DFT results

1. Ge2AsP (space group #39), SL with (m, n) = (4, 4): SOGGA computed energy band gap 0.00 eV
2. Cs2AcCo2O6 (space group R-3m): HSE computed energy band gap 0.00 eV
3. ReK3S4 (space group #36): HSE computed energy band gap 1.73 eV
4. In2Au5Cu (space group #25), -1% biaxial strain parallel to (010): GGA-PBEsol computed energy band gap 0.00 eV
5. CsCl-type AlRu, +1.5% biaxial strain parallel to (110): GGA-PBEsol computed energy band gap 0.00 eV; vs measured: unstrained AlRu (Pm-3m): band gap 0 eV (metallic, no gap)
6. Hf2Mn2CSi2 (space group #139), ferromagnetic configuration: HSE computed energy band gap 0.00 eV
7. TmRbO2 (space group #166): r²SCAN (remark: 4f levels left out) computed energy band gap 4.17 eV
8. Pd3As2Se4 (space group #15): r2SCAN+rVV10 computed energy band gap 0.45 eV
9. ScSbO3 (space group #15): HSE computed energy band gap 4.12 eV
10. CsSrSbBr6 (space group P312): HSE12 computed energy band gap 4.15 eV
11. GeSeTe, sheet, -0.5% biaxial strain in its plane: HSE computed energy band gap 0.00 eV
12. InSe (space group C2/m): optB86b-vdW computed energy band gap 0.66 eV; vs measured: InSe (phase not stated): band gap 1.2 eV (approximate)
13. (110) zircon-type HoAsO4 surface, film 7.5 angstroms in thickness: HSE (remark: doubtful) computed energy band gap 5.30 eV
14. Al3YO6 (space group #146), +1.5% strain applied along the [0001] axis: HSE computed energy band gap 6.98 eV
15. AgIr2La4 (space group #166): r2SCAN+rVV10 computed energy band gap 0.00 eV
16. VGaLi2O4 (space group #82): HSEsol computed energy band gap 2.86 eV